First-principles data

At the HSE06, of the electrons alone, at long wavelengths level, NaSrBO3 [Pnma] shows a birefringence δ of 0.028 and an index of refraction (n) of 1.647. At the r2SCAN level, full-Heusler HfNi₂Sn shows a DOS near EF (about ±0.2 eV) of 0.491 states/eV per atom and a mean magnitude of the group velocity on the Fermi surface of 4.232 10⁵ m/s. At the r2SCAN level, hexagonal OsNb₄N₃H₂ [P6̄m2, hexagonal] (without spin polarization) shows a bulk elastic modulus of 289 GPa. Experiment gives BaSe (Fm-3m) a volume of 35.94 Å³/atom (diffraction). According to rev-vdW-DF2, rock-salt BaSe [Fm3̄m, cubic] has a volume per atom of 37.1 Å3/atom. According to r2SCAN, monoclinic copper molybdenum oxide (CuMo₂O₇) [P2₁, monoclinic] has a density of 5.40 g/cc, an E_compound − E_competing phases of 98 meV/atom and a cohesive energy per atom of 5.22 eV atom⁻¹. According to PBE, tetragonal Mg-Ru-Sn compound MgRuSn₄ [I4/mcm, tetragonal] has a density of 7.48 g/cc, an E_compound − E_competing phases of -42 meV/atom, a cohesive energy per atom of 3.68 eV atom⁻¹ and a DOS at the Fermi level of 0.25 per eV per atom. At the the Hubbard-I limit (on PBEsol, with multiplets scaled to measurement) level, cubic strontium ytterbium oxide (SrYb₃O₄) [Pm3̄m, cubic] shows a f-ion valence in the Hubbard-I approximation of 2. According to r2SCAN, a Bi_Ge center in orthorhombic ordered PdSi₀.₅Ge₀.₅ [Pmc2₁, orthorhombic] (dopant: Bi, 25%) has a lattice parameter a of 3.584 Å, a b of 6.331 Å, a c-axis length of 5.761 Å, a ⟨dNN⟩ (dopant site, 8-fold coordination) of 2.822 Å and a relative variation of the volume per atom of 5.573 %.